crystal; space group; system; experimental value; functional; result
RuGa; C2/m, no. 12; -; RuGa (Pm-3m): formation enthalpy = -70.8 kJ/mol (by direct synthesis calorimetry); r²SCAN; enthalpy of formation -0.26 eV/atom
Heusler Co2ZrAl; -; -; saturation moment per atom = 0.152 μB (at 4.2 or 5 K); r²SCAN; net magnetic moment μ 0.00 μB/atom
AgIn3P2Se2; P-4m2, no. 115; substitutional C impurity at the P site (C_{P}); -; r2SCAN+rVV10 with HSE06 band edges; "E(0/−1) - E_VBM 0.07 eV; E_CBM - E(0/−1) 0.88 eV"
Cs4Au2SbP; Amm2, no. 38; -; -; PBEsol; softest optical mode frequency at q = 0 (negative if unstable) 27.44 cm^-1
HfCoZn; P-62m, no. 189; -; -; r²SCAN; "DOS at the Fermi level (SOC included) 0.61 per eV per atom; cohesive energy including spin-orbit coupling 4.29 eV/atom"
Fr2CeAgBr6; Fm-3m, no. 225; -; -; r2SCAN+U; enthalpy of formation -1.83 eV/atom
CoFeSe4; P2/m; -; -; HSE06; calculated band gap 0.00 eV
W4Al3B4; Immm, no. 71; -; -; r2SCAN+rVV10; "density ρ 11.38 g/cm^3; ΔE vs. competing phases 88 meV per atom; atomization energy per atom 6.62 eV/atom; D(EF) 0.27 per eV per atom"
Bi2Te2S; P2_1/m, no. 11; p-type conduction; -; HSE06 + SOC; "thermopower at 900 K for a doping level of 1e+18 cm⁻³ -174 μV K⁻¹; thermopower at 900 K for a doping level of 1e+19 cm⁻³ -164 μV K⁻¹; thermopower at 900 K for a doping level of 1e+20 cm⁻³ -2 μV K⁻¹; thermopower at 900 K for a doping level of 1e+21 cm⁻³ 127 μV K⁻¹"
Mg5Se4S; Immm, no. 71; temperature: 300; -; HSE06; κL along c at 300 K (HSE06, phonon BTE) 4.72 W/m·K
C14H8Fe2N2O8Se2; P2_1, no. 4; 57Fe nuclear gamma resonance (NGR) spectrum; -; r2SCAN+rVV10; mean isomer shift δ (vs. α-Fe) -0.18 mm/s
CsBeCl3; C2/m; at 300 K; -; r2SCAN+rVV10; "κL along a 0.58 W/m·K; lattice thermal conductivity along [010] 0.72 W/m·K; c-axis lattice thermal conductivity 0.49 W/m·K"